Task: estimate the PET-OMAD-S (machine-learned potential) result for K7NaS4 (space group P-43m).
Answer: mean linear thermal expansion coefficient at 300 K 29.66 10⁻⁶/K, mean Grüneisen parameter at 300 K 1.473, heat capacity at constant pressure at 300 K 300.6 J/(mol K) and entropy at 298.15 K 472.8 J/(mol K)

Task: estimate the DFT (PBEsol) result for rock-salt rubidium chloride (RbCl).
Answer: mean linear thermal expansion coefficient at 300 K 37.92 10⁻⁶/K, mean Grüneisen parameter at 300 K 1.630, heat capacity at constant pressure at 300 K 51.72 J/(mol K) and entropy at 298.15 K 95.28 J/(mol K)
Experiment gives it a linear thermal expansion coefficient of 38.13 10⁻⁶/K (powder, 293 to 463 K, X-ray diffraction), a Grüneisen parameter of 1.48 (NaCl structure, high-temperature limit), a heat capacity of 52.3 J/(mol K) (300 K) and a standard entropy of 96 J/(mol K) (cubic, 298 K).

Q: What does DFT-LDA give for zinc-blende aluminum phosphide (AlP) (space group #216)?
A: The mean linear thermal expansion coefficient at 300 K is 2.869 10⁻⁶/K, the mean Grüneisen parameter at 300 K is 0.456, the heat capacity at constant pressure at 300 K is 41.18 J/(mol K) and the entropy at 298.15 K is 42.00 J/(mol K).
Measurements on AlP (F-43m) find a linear thermal expansion coefficient of 4.5 10⁻⁶/K (zinc blende), a heat capacity of 42.04 J/(mol K) (298.15 K) and a standard entropy of 11.3 cal/(mol K) (298 K).

Task: estimate the DFT (PBEsol) result for zinc-blende copper(I) bromide (CuBr).
Answer: mean linear thermal expansion coefficient at 300 K 10.87 10⁻⁶/K, mean Grüneisen parameter at 300 K 0.979, heat capacity at constant pressure at 300 K 48.78 J/(mol K) and entropy at 298.15 K 88.28 J/(mol K)
Experiment gives CuBr (F-43m) a linear thermal expansion coefficient of 15.4 10⁻⁶/K (300 K), a heat capacity of 54.8 J/(mol K) (300 K) and a standard entropy of 96.1 J/(mol K) (cubic, 298 K).

Q: What does PET-OMAD-S (machine-learned potential) give for BaMg2Sb2 (space group C2/m)?
A: The mean linear thermal expansion coefficient at 300 K is 13.72 10⁻⁶/K, the mean Grüneisen parameter at 300 K is 1.218, the heat capacity at constant pressure at 300 K is 121.30 J/(mol K) and the entropy at 298.15 K is 198.60 J/(mol K).

Task: estimate the DFT (PBEsol) result for NaI (space group Fm-3m) (at 2 GPa).
Answer: mean linear thermal expansion coefficient at 300 K 25.96 10⁻⁶/K, mean Grüneisen parameter at 300 K 1.533, heat capacity at constant pressure at 300 K 50.28 J/(mol K) and entropy at 298.15 K 89.98 J/(mol K)
In experiments on NaI (Fm-3m) at ambient pressure, the linear thermal expansion coefficient is 45.5 10⁻⁶/K (300 K), the Grüneisen parameter is 1.71 (high-temperature limit, thermal expansion data), the heat capacity is 52.1 J/(mol K) (298 K) and the standard entropy is 98.53 J/(mol K) (298 K).

Task: estimate the DFT (PBEsol) result for NbV2B6 (space group R-3m).
Answer: mean linear thermal expansion coefficient at 300 K 5.663 10⁻⁶/K, mean Grüneisen parameter at 300 K 1.576, heat capacity at constant pressure at 300 K 142.56 J/(mol K) and entropy at 298.15 K 104.22 J/(mol K)

Q: What does PET-OMAD-S (machine-learned potential) give for AlB3As4 (space group P-43m)?
A: The mean linear thermal expansion coefficient at 300 K is 4.184 10⁻⁶/K, the mean Grüneisen parameter at 300 K is 0.678, the heat capacity at constant pressure at 300 K is 154.08 J/(mol K) and the entropy at 298.15 K is 160.24 J/(mol K).

Q: What does PET-OMAD-S (machine-learned potential) give for B1 scandium arsenide (ScAs)?
A: The mean linear thermal expansion coefficient at 300 K is 11.28 10⁻⁶/K, the mean Grüneisen parameter at 300 K is 1.547, the heat capacity at constant pressure at 300 K is 47.22 J/(mol K) and the entropy at 298.15 K is 60.12 J/(mol K).

Q: What does DFT (PBEsol) give for Co₄ScHfSi₄ (space group #65)?
A: The mean linear thermal expansion coefficient at 300 K is 7.700 10⁻⁶/K, the mean Grüneisen parameter at 300 K is 1.601, the heat capacity at constant pressure at 300 K is 217.5 J/(mol K) and the entropy at 298.15 K is 229.9 J/(mol K).

Q: What does PET-OMAD-S (machine-learned potential) give for rock-salt ScN (space group Fm-3m)?
A: The mean linear thermal expansion coefficient at 300 K is 7.911 10⁻⁶/K, the mean Grüneisen parameter at 300 K is 1.653, the heat capacity at constant pressure at 300 K is 37.76 J/(mol K) and the entropy at 298.15 K is 29.42 J/(mol K).
Measurements on it find a linear thermal expansion coefficient of 8.4 10⁻⁶/K (face-centred cubic, 293 to 1343 K), a heat capacity of 37.1 J/(mol K) (298.15 K) and a standard entropy of 7.1 cal/(mol K) (298 K).

Task: estimate the DFT (PBEsol) result for zinc-blende beryllium telluride (BeTe).
Answer: mean linear thermal expansion coefficient at 300 K 7.332 10⁻⁶/K, mean Grüneisen parameter at 300 K 0.860, heat capacity at constant pressure at 300 K 41.30 J/(mol K) and entropy at 298.15 K 52.70 J/(mol K)
In the lab, BeTe (F-43m) shows a linear thermal expansion coefficient of 7.66 10⁻⁶/K (zinc blende, 300 K).